DFT results

r2SCAN+U predicts that Rb<sub>2</sub>NpI<sub>4</sub>Cl<sub>2</sub> (C2/m, No. 12) has a net moment of 0.0 μB/atom.
r²SCAN predicts that Ir2Co3PtAl2 (Pmmm) (+1% biaxial strain in the (001) plane, other dimensions held) has a net moment of 0.8 μB/atom.
r2SCAN+U gives WSb<sub>3</sub>(PO<sub>4</sub>)<sub>6</sub> (R3, No. 146) a net moment of 0.0 μB/atom.
r²SCAN predicts that CuPO<sub>3</sub>F (P-1, No. 2) has a net moment of 0.0 μB/atom.
r²SCAN predicts that AuSn2P3 (Cc) has a net moment of 0.0 μB/atom.
r²SCAN predicts that the gold aluminum silicide AuAl<sub>5</sub>Si<sub>4</sub> (Amm2, No. 38) has a net moment of 0.0 μB/atom.
r2SCAN+U gives Zn2NiTa2O8 (C2/c) (remark: the magnetic order is undecided) a net moment of 0.2 μB/atom.
HSE gives FeCo2PtN (P4/mmm) (+1% biaxial strain in the (001) plane) a net moment of 1.4 μB/atom.
r2SCAN+rVV10 predicts that (SF3)(BF4) (F23) has a net moment of 0.0 μB/atom.
r²SCAN predicts that Sc2Co3Ir3B4 (P6/mmm) (1 + 1 superlattice) has a net moment of 0.1 μB/atom.
r²SCAN gives Ta2Ni8Cu2Zn5Al3 (P4mm) a net moment of 0.0 μB/atom.
r2SCAN+rVV10 gives Sr2LaFe3O9 (P-3m1) a net moment of 0.8 μB/atom.
LDA predicts that a (11-20) film of Mn<sub>2</sub>FeCo intermetallic (thickness of about 7 Å, with substitution of the outermost Mn by Ti) (remark: doubtful) has a net moment of 0.7 μB/atom.
r²SCAN predicts that RbMgPO<sub>4</sub> (Pna2<sub>1</sub>, No. 33) has a net moment of 0.0 μB/atom.
r²SCAN predicts that orthorhombic Cs1 O6 Os1 W1 (No. 74) has a net moment of 0.0 μB/atom.
r²SCAN gives PbCu<sub>2</sub>(SeO<sub>3</sub>)<sub>2</sub>Br<sub>2</sub> (Cmcm, No. 63) a net moment of 0.0 μB/atom.
optB88-vdW gives MnGeAs<sub>2</sub> (I-42d, No. 122) (remark: in its own antiferromagnetic order) a net moment of 0.0 μB/atom.
r²SCAN predicts that MnCoNi<sub>2</sub> intermetallic (P4/mmm, No. 123) has a net moment of 1.7 μB/atom.
GGA-PBEsol predicts that the (100) surface of europium hafnium sulfide EuHfS<sub>3</sub> (Pnma, No. 62) (14.1 Å thin film) has a net moment of 1.4 μB/atom.
GGA-PBEsol gives SmFe2C2 (I4/mmm) a net moment of 1.1 μB/atom.
HSE06+D3 predicts that the zirconium tin telluride ZrSnTe<sub>4</sub> (Cmc2<sub>1</sub>, No. 36) has a net moment of 0.0 μB/atom.
r²SCAN predicts that the lithium titanium oxide LiTi<sub>3</sub>O<sub>6</sub> (C2/m, No. 12) has a net moment of 0.0 μB/atom.
r²SCAN gives AgIrTeO6 (P-31c) a net moment of 0.0 μB/atom.
r²SCAN predicts that CsNi<sub>3</sub>Sc<sub>12</sub>Ge<sub>3</sub>Te<sub>12</sub> (P-62m, No. 189) has a net moment of 0.0 μB/atom.
GGA-PBEsol predicts that Fe<sub>6</sub>Pt<sub>5</sub>Ni intermetallic (Immm, No. 71) ((100) biaxial strain, ε = +1%) has a net moment of 1.6 μB/atom.
r2SCAN+SOC gives Heusler Co<sub>2</sub>MnGa a net moment of 1.1 μB/atom. Measurements on it find a saturation moment per atom of 1.012 μB (L21 full Heusler (Cu2MnAl type), magnetometry).
r2SCAN+rVV10 predicts that CaCd2ZnSe4 (I-4) has a net moment of 0.0 μB/atom.
r²SCAN gives keutschite (AgCu<sub>2</sub>AsS<sub>4</sub>) a net moment of 0.0 μB/atom.
r²SCAN predicts that FeNi3 (C2/m) has a net moment of 1.3 μB/atom. Measurements on Fe0.25Ni0.75 (Pm-3m) find a saturation moment per atom of 1.22 μB (single crystal, 300 K, atomically ordered, volume magnetization).
r²SCAN predicts that Sc<sub>2</sub>GeO<sub>2</sub> (I4/mmm, No. 139) has a net moment of 0.0 μB/atom.
r²SCAN predicts that the cobalt platinum sulfide CoPt<sub>2</sub>S<sub>4</sub> (Imma, No. 74) has a net moment of 0.0 μB/atom.
r²SCAN gives Fe5Ir3 (P4/mmm) a net moment of 2.3 μB/atom.